Simulation summary

rhombohedral CdCl<sub>2</sub> [R-3m] | PBEsol+D3(BJ) | calculated band gap: 3.27 eV [experiment: band gap 6.4 eV (single crystal, near-normal-incidence reflectance)]
tetragonal GaCr<sub>2</sub> [I4/mmm] | LAK | calculated band gap: 0.00 eV
zinc-blende ZnS [F-43m], uniaxial strain ε = +1% along [110] | r²SCAN | calculated band gap: 2.67 eV [experiment: unstrained ZnS (zincblende, F-43m): band gap 3.54 eV (300 K, direct)]
K2Ti2O5·2H2O [C2/m] | HSE | calculated band gap: 5.08 eV
beta-HfNI | HSE06+D3 | calculated band gap: 1.72 eV
triclinic WSeBr<sub>4</sub> [P-1] | HSE | calculated band gap: 1.95 eV
monoclinic BaGeH<sub>3</sub> [C2] | HSE | calculated band gap: 1.88 eV
tetragonal PbHfO<sub>4</sub> [P-4m2], keeping the HfZrO<sub>4</sub> lattice | GW (G0W0 from PBE) | calculated band gap: 0.97 eV
rhombohedral LiRhC<sub>2</sub>O<sub>6</sub> [R-3] | r²SCAN | calculated band gap: 2.37 eV
B1 BaSe, external pressure of 4 GPa | GW (G0W0 from PBEsol) | calculated band gap: 2.85 eV [experiment: BaSe (NaCl type, Fm-3m) at ambient pressure: band gap 3.42 eV (single crystal, 2 K, indirect, X conduction band to Γ valence band)]
trigonal FeKCs<sub>3</sub>Se<sub>3</sub> [P31c] | HSE | calculated band gap: 3.01 eV
triclinic HgPb<sub>2</sub>I<sub>6</sub> [P-1] | HSE | calculated band gap: 2.38 eV
orthorhombic HfCa<sub>2</sub>O<sub>4</sub> [Pbam] | r²SCAN | calculated band gap: 4.36 eV
cubic PbBa<sub>3</sub>Se<sub>4</sub> [Pm-3m] | HSE | calculated band gap: 2.12 eV
ScGaAlN3 [P3m1] | r²SCAN+rVV10 | calculated band gap: 1.73 eV
SiO2 [Fd-3m], -1% biaxial strain in the (110) plane | PW91 | calculated band gap: 5.84 eV [experiment: unstrained SiO2 (amorphous, fused silica): band gap 9.0 eV (298 K)]